hexagonal CrSi₂, +1.5% axial strain in the [112̄0] direction; MACE-MPA-0 (machine-learned potential); atomic volume 12.0 Å³/atom [experimental value: unstrained CrSi2 (P6422): volume = 12.02 Å³/atom (diffraction)]